DFT results

As_Te in ScSiTe3 (P-31m) (in the growth that favours it most) was studied in r2SCAN+rVV10 with HSE06 band edges, where its formation energy with Fermi level at valence band top (charge 0) equals 1.64 eV and its formation energy with Fermi level at valence band top (charge -1) equals 1.76 eV.

TaWIr2 (P4/mmm) was studied in r2SCAN, where its permittivity at 633 nm (ε1) equals 11 and its permittivity at 633 nm (ε2) equals 22.

Ni(NO3)2 (R-3) was studied in r2SCAN+U shifted to the HSE06 gap, where its refractive index at 589 nm (across c) equals 1.80 and its refractive index at 589 nm (along c) equals 1.74.

Within LDA, Ti2NbRh2Cu2Al (Pmm2) is found to have a theoretical band gap of 0.00 eV.

Y2ScAl (Imm2) was studied in r2SCAN, where its elastic constant (C44) equals 24.9 GPa, its elastic constant (C55) equals 53.3 GPa and its elastic constant (C66) equals 54.5 GPa.

FeF3 (Fd-3m) was studied in HSE06, where its theoretical band gap equals 4.87 eV.

NaAlMo2O8 (P-3m1) was studied in r2SCAN, where its volume equals 13.9 Å³/atom. Measurements on NaAlMo2O8 (C2/c) find a volume of 14.07 Å³/atom (diffraction).

Within r2SCAN+rVV10, beta-TeO2 is found to have an electron mass within layers of 0.47 m_e, an electron density of states mass of 0.58 m_e, an effective density of conduction states at 300 K of 1.1e+19 per cm³, a distance to the next conduction band of 0.47 eV, a hole mass of 1.1 m_e and a hole mass within layers of 0.85 m_e.

Within r2SCAN, Ca2(AsO4)Cl (Pbcm) (at 300 K) is found to have a median free path (heat carriers) of 8.1 nm, a median speed (heat carriers) of 2.6 km/s and a median lifetime (heat carriers) of 3.2 ps.

V_B in BaAl(BO3)F2 (P-62c) was studied in r2SCAN with HSE06 band edges, where its transition level above valence band (+2/+1) equals 1.70 eV, its transition level below conduction band (+2/+1) equals 6.60 eV, its transition level above valence band (+1/-1) equals 2.99 eV, its transition level below conduction band (+1/-1) equals 5.31 eV, its transition level above valence band (-1/-2) equals 4.12 eV and its transition level below conduction band (-1/-2) equals 4.18 eV.

Within r2SCAN+rVV10, FrAuSiS3 (C2/m) is found to have a mean phonon frequency (Fr) of 40 cm-1, a mean phonon frequency (Au) of 74 cm-1, a mean phonon frequency (Si) of 387 cm-1 and a mean phonon frequency (S) of 262 cm-1.

AcBrClF (R3m) was studied in r2SCAN+rVV10 (remark: without LO-TO splitting), where its highest zone-center phonon equals 306 cm-1.